Calculated properties

rutile germanium dioxide (P4_2/mnm), aluminum–silicon defect pair (Al_Ge–Si_Ge)
functional: PBE0
(0/−1) CTL above the VBM: 0.79 eV

Hg2Cr2O8·H2O (C2/c), p-type carriers
functional: r2SCAN + spin-orbit coupling
remark: The holes are so heavy that they may hop rather than move in bands, which the calculation assumes
Seebeck coefficient S at room temperature and doping concentration 1e+18 cm⁻³: 720 μV K⁻¹
Seebeck coefficient S at room temperature and doping concentration 1e+19 cm⁻³: 521 μV K⁻¹
Seebeck coefficient S at room temperature and doping concentration 1e+20 cm⁻³: 323 μV K⁻¹
Seebeck coefficient S at room temperature and doping concentration 1e+21 cm⁻³: 131 μV K⁻¹

CaO11V4 (C2/m)
functional: r2SCAN
crystal density: 2.84 g/cm3
formation energy with respect to competing phases: 54 meV atom⁻¹
cohesive energy: 5.86 eV/atom

Br2F4GeRb2 (I4/mmm)
functional: r2SCAN+rVV10
electron band mass: 0.61 m_0

PScV(101) slab (P4/nmm), Sc-terminated, with Sc beneath and, on the other side, V-terminated, with 2 P beneath
functional: r2SCAN
average surface formation energy: 2.21 J/m²
average of the principal surface stresses (mean of both faces, tension positive): 0.9 N/m

PaTe6Tl3U2 (C2/m)
functional: r2SCAN+rVV10
PDOS(E_F) of tellurium 5s orbitals per eV per atom of Te: 0.002
PDOS(E_F) of tellurium 5p orbitals per eV per atom of Te: 0.040

CoGe2IrSr (I-4m2)
functional: r2SCAN
ρλ product along the least favorable axis: 28.7 ×10⁻¹⁶ Ω m²

maricite-type AgMgO4V, magnesium antisite on the silver site, in equilibrium with the phases into which the crystal would decompose
functional: r2SCAN with HSE06 band edges
remark: further charges may be stable
defect formation enthalpy with the Fermi energy at midgap: 1.14 eV

CdSe5Sn4(110) slab (I4/mmm), 11.8 Å film
functional: SCAN+rVV10
surface electron affinity χ: 3.68 eV

SrAl2Te2Se2 (Cccm), (011) surface, ending in TeSe over SrAl2
functional: r2SCAN+rVV10
Δz of surface Se (positive away from the slab center): 0.01 Å
Δz of surface Te (positive away from the slab center): 0.24 Å

In6PtSr(001) slab (P4/mmm), Sr-terminated, with In beneath and, on the other side, In-terminated, with 2 In beneath
functional: r2SCAN
average surface formation energy: 0.67 J/m²
average of the principal surface stresses (mean of both faces, tension positive): 0.9 N/m

CePrH2Cl4 (P-6m2)
functional: r2SCAN+rVV10
Cl 3p PDOS per atom integrated over occupied states: 5.4
VBM-referenced center of mass of the occupied Cl 3p partial DOS: -4.33 eV

NaNO2 (Imm2)
functional: r2SCANh
cell length a: 3.484 Å
unit-cell edge length b: 5.372 Å
c-axis lattice parameter: 5.506 Å
observed: a = 3.502, b = 5.379, c = 5.521 Å (30 K, diffraction, on the paper's own axes)

54R-zinc sulfide (R3m)
functional: r2SCAN shifted to the HSE06 gap
long-wavelength refractive index: 2.28
electronic dielectric constant: 5.21
refractive index at a wavelength of 589 nm: 2.37
birefringence Δn at long wavelengths: 0.002
birefringence value (Δn) at λ = 589 nm: 0.003
Abbe's number: 20
observed: ZnS (phase not stated): refractive index = 2.3 (visible spectrum), electronic permittivity = 5.1 (from n squared); ZnS (wurtzite, P63mc): size of the birefringence = 0.004 (single crystal, at 1400 nm)

Ba2RuRhGe2 (P-4m2)
functional: PET-MAD-S 1.6 (machine-learned potential)
formation energy per atom: -0.65 eV/atom

V6CoNi (Pm-3)
functional: r2SCAN
free-carrier plasma energy without interband screening: 2.67 eV
lowest plasmon energy ħω_pl: 11.70 eV
−Re(ε)/Im(ε) at a wavelength of 633 nm: 0.35
solar energy absorption of an opaque layer: 31 %
VLT (10 nm film): 12 %
average interband contribution to Im(ε) in the 800–2500 nm range: 72

AgAu6Ge (P4/mmm)
functional: r2SCAN
Ag 4d PDOS per atom integrated over occupied states: 9.9
centroid of the occupied Ag 4d PDOS (E_F = 0): -4.55 eV
Au 5d PDOS per atom integrated over occupied states: 9.7
centroid of the occupied Au 5d PDOS (E_F = 0): -4.36 eV
Ge 4s PDOS per atom integrated over occupied states: 1.8
centroid of the occupied Ge 4s PDOS (E_F = 0): -7.94 eV

CrF6Mg(10-11) slab (R-3), terminated by a half layer of Mg, with F beneath
functional: r2SCAN+U
magnetization integrated within the sphere around each topmost Cr atom: 1.56 μ_B

cubic Laves phase Mn2U(110) slab, terminated by a half layer of Mn, with UMn beneath
functional: r2SCAN
magnetization integrated within the sphere around each topmost Mn atom: 3.91 μ_B
magnetization integrated within the sphere around each topmost U atom: 2.64 μ_B

Cs2CeTm2S6 (C2/m)
functional: r2SCAN+rVV10
mean Bader effective charge Q_B of Cs: 0.82 e
mean Bader effective charge Q_B of Ce: 1.98 e
mean Bader effective charge Q_B of Tm: 1.98 e
mean Bader effective charge Q_B of S: -1.26 e

H3K2NaS2Si (I4cm)
functional: HSEsol
calculated bandgap energy: 4.27 eV

CuGeTa4 (I422)
functional: r2SCAN
magnitude of C_Q(Cu): 18.8 MHz
highest ν_NQR(Cu): 9.42 MHz
main component V_zz of the EFG tensor at Ge: 5.50 ×10²¹ V/m²
quadrupole asymmetry parameter for germanium: 0.00
magnitude of C_Q(Ge): 26.1 MHz
highest ν_NQR(Ge): 4.34 MHz

scheelite zirconium germanate, germanium self-interstitial
functional: r2SCAN with HSE06 band edges
remark: further charges may be stable
(+4/+2) CTL above the VBM: 3.68 eV
(+4/+2) CTL below the CBM: 2.10 eV
(+2/0) CTL above the VBM: 3.98 eV
(+2/0) CTL below the CBM: 1.80 eV

cinnabar (mercury sulfide) (P3_221), +1.5% shear strain between [0001] and [1-100]
functional: rVV10
total energy per atom referenced to zero strain: 0.316 meV atom⁻¹
shear stress component: 0.271 GPa